| crystal | space group | case | lab value | method | result |
|---|---|---|---|---|---|
| WCrBiO6 | P4_2nm, tetragonal | - | - | r²SCAN+U | elastic shear modulus 74.6 GPa; Young modulus 197 GPa; Poisson's ratio ν 0.32; ρ_calc 8.08 g/cm³; modulus of hydrostatic compression 180 GPa; universal elastic anisotropy index 2.0 |
| Au2AgY | Pmmn, orthorhombic | - | - | DFT-r2SCAN | density of states at the Fermi level with spin-orbit coupling 0.43 per eV per atom |
| La2RbBr7 | Cmmm, orthorhombic | - | - | r²SCAN+rVV10 | energy spacing of the two uppermost valence bands 0.32 eV |
| AgBaPO4 | I-4, tetragonal | - | - | DFT-HSE06 | calculated energy gap 4.10 eV |
| rock-salt CaSe | Fm-3m | +1% uniaxial strain along [111] | unstrained CaSe (Fm-3m): band gap 3.85 eV | mBJ | calculated energy gap 2.88 eV |
| Pa2ThNa3Te6 | P-1, triclinic | - | - | r²SCAN+rVV10 | calculated energy gap 0.00 eV |
| ZnFeY2C | P4/mmm, tetragonal | uniaxial strain ε = +3.6% along [110] | - | DFT-HSE06 | lowest q = 0 optical phonon frequency ν_opt (minus sign if imaginary) 49.88 cm⁻¹ |
| CsCuRu2O8 | R-3 | - | - | r²SCAN+U | (ρλ)_max (worst transport axis) 323 ×10⁻¹⁶ Ω m²; current spin polarization 100 % |